Computed values

| Formula | Space group | Case | Method | VBM depth below vacuum [eV] | experiment |
|---|---|---|---|---|---|
| Cu3 S1 Te3 V1 (02$\bar{2}$1) surface | R3m | outermost layer Cu, subsurface 2 Cu, from the bulk band edges | hybrid DFT (HSE06) | 5.83 | - |
| Cu1 In1 Y4 (010) surface | P2$_{1}$/m | 3.5 Å film | DFT (r2SCAN) | 2.77 | - |
| In1 P1 Si8 (11$\bar{2}$0) surface | R3m | - | DFT (r2SCAN) | 5.19 | - |
| chalcopyrite zinc tin phosphide (110) surface | - | - | r²SCAN+rVV10 | 5.38 | ZnSnP2 (I-42d): surface ionisation energy 5.2 eV |
| I4 Li1 Y1 | P2/m | 2D slab, 2 layers | mTASK | 6.86 | - |
| Ni3 O16 P4 Sn1 (10$\bar{1}$) surface | Pm | outermost layer half a plane of O, subsurface NiO, from the bulk band edges | DFT (r2SCAN) | 7.35 | - |
| manganese bismuth selenide (Bi$_{2}$MnSe$_{4}$) | C2/m | (001)-oriented surface, outermost layer Se, subsurface Bi, from the bulk band edges | r²SCAN+rVV10 | 4.84 | - |
| rock-salt CaO | Fm-3m | (210) surface, ending in CaO over CaO, from the bulk band edges | hybrid DFT (HSE06) | 5.02 | - |
| chalcopyrite copper gallium telluride (110) surface | - | - | r²SCAN+rVV10 | 4.88 | - |
| Hg2 P2 S1 Si1 (110) surface | I$\bar{4}$m2 | - | DFT (r2SCAN) | 5.31 | - |
| Cr1 Na1 P2 S6 (100) surface | P2$_{1}$/c | - | DFT (r2SCAN) | 6.50 | - |
| 2H-barium nickelate (10$\bar{1}$0) surface | - | no spin | DFT (r2SCAN) | 3.88 | - |
| Hf1 Pt2 S6 | R$\bar{3}$ | 2D slab, 3 layers | optB88-vdW | 6.26 | - |
| Hf2 In1 Pd2 Sb1 (100) surface | I$\bar{4}$2d | outermost layer half a plane of Pd, subsurface Hf$_{2}$InSb, from the bulk band edges | DFT (r2SCAN) | 4.25 | - |
| Ga2Al3P3Se3 | Pmc21 | (010) surface | DFT (r2SCAN) | 5.95 | - |
| beta-zirconium oxide phosphate (001) surface | - | outermost layer O, subsurface P, from the bulk band edges | hybrid DFT (HSE06) | 11.05 | - |